Formula, Space group, Method, Vibrational contribution to the entropy at 50 K [J/(mol K)], Vibrational contribution to the entropy at 100 K [J/(mol K)], Vibrational contribution to the entropy at 200 K [J/(mol K)], Vibrational contribution to the entropy at 298 K [J/(mol K)], Vibrational contribution to the entropy at 600 K [J/(mol K)], Vibrational contribution to the entropy at 1000 K [J/(mol K)], observed
Ba2Cu(OH)6, P21/c, DFT-r2SCAN, 27, 82, 188, 272, 454, 610, -
PTeSe3, P2_1/c, r2SCAN+rVV10, 47.0, 95.0, 161.5, 206.0, 289.0, 352.0, -
CaB2C2, I4/mcm, DFT-r2SCAN, 1.0, 9.0, 32.5, 55.5, 115.0, 170.5, -
YCu3(OH)6Cl3, P-3m1, DFT-r2SCAN, 36, 110, 245, 357, 600, 806, -
TiMnCoSi, F-43m, DFT-r2SCAN, 1.6, 12.4, 48.0, 79.2, 143.2, 192.8, -
Mg2CoIr5B2, P4/mbm, DFT-r2SCAN, 25, 87, 198, 279, 440, 564, -
ordered CdTe0.5Se0.5, I-42d, r2SCAN+rVV10, 19.4, 41.6, 71.8, 90.8, 125.2, 150.4, -
Cu3Ni(OH)6Cl2, R-3m, r2SCAN+U, 22, 77, 194, 293, 517, 707, -
Mg2Pd3O8, C2/m, DFT-r2SCAN, 9, 38, 120, 202, 390, 546, -
Na3Co(CO3)2Cl, Fd-3, r2SCAN+U, 18, 74, 186, 270, 450, 601, -
CsBiNb2O7, Pmc21, DFT-r2SCAN, 35, 92, 196, 276, 444, 579, -
TbB3O6, Pbcn, DFT-r2SCAN, 7, 30, 83, 131, 252, 363, -
KSbB2O6, Cc, DFT-r2SCAN, 13, 47, 114, 170, 300, 413, -
HgCd5O6, C2/m, DFT-r2SCAN, 36, 115, 254, 356, 553, 703, -
orthorhombic Ag2SO4, -, DFT-r2SCAN, 37.8, 85.4, 151.2, 198.1, 297.5, 380.8, "standard entropy = 200.4 J/(mol K) (298.15 K, evaluated compilation)"
KNa2BO3, Pmmn, DFT-r2SCAN, 11.2, 43.4, 105.7, 154.0, 255.5, 338.1, -
CdV2O6, C2/m, DFT-r2SCAN, 16.2, 52.2, 124.2, 183.6, 314.1, 421.2, -
Sr2ZnBiN, P2_1/m, r2SCAN+rVV10, 28.0, 74.5, 142.5, 187.5, 271.0, 334.0, -
Ni2FeSbO6, R3, r2SCAN+U, 6, 31, 103, 170, 319, 440, -
Heusler Zr2TiAl, -, DFT-r2SCAN, 11.6, 42.0, 94.4, 130.4, 198.0, 248.4, -
LiTi2(PO4)3, R-3c, DFT-r2SCAN, 18, 70, 185, 290, 529, 738, -
Ba(O2)2, P2_1/c, DFT-r2SCAN, 20.5, 59.5, 119.5, 159.5, 236.5, 297.0, -
La3Pt3Bi4, I-43d, r2SCAN+rVV10, 105, 238, 399, 497, 670, 797, -
MnTiVSe4, Cm, DFT-r2SCAN, 21.7, 77.7, 171.5, 235.2, 353.5, 441.7, -
SiO2, Cc, DFT-r2SCAN, 4.5, 12.0, 28.8, 44.1, 81.9, 115.5, "standard entropy = 43.89 J/(mol K) (298.15 K, assessed calorimetric data)"
GeSb4Te6S, P-3m1, r2SCAN+rVV10, 104, 253, 442, 557, 764, 917, -
Ba2Fe2OSe2F2, I4/mmm, DFT-r2SCAN, 32.4, 104.4, 223.2, 304.2, 455.4, 568.8, -
Cs4Pa3O10, I4/mmm, DFT-r2SCAN, 61, 175, 374, 517, 796, 1006, -
TmVO4, I4_1/amd, DFT-r2SCAN, 7.8, 30.6, 79.8, 120.0, 207.0, 279.0, -
NaNd3GeS7, P6_3, DFT-r2SCAN, 34, 113, 258, 362, 562, 712, -
La2O2Se, P6_3/mmc, DFT-r2SCAN, 13.0, 46.0, 104.5, 147.0, 229.0, 291.5, -
spinel-type HgAl2Se4, -, DFT-r2SCAN, 32.9, 89.6, 181.3, 244.3, 361.9, 450.1, -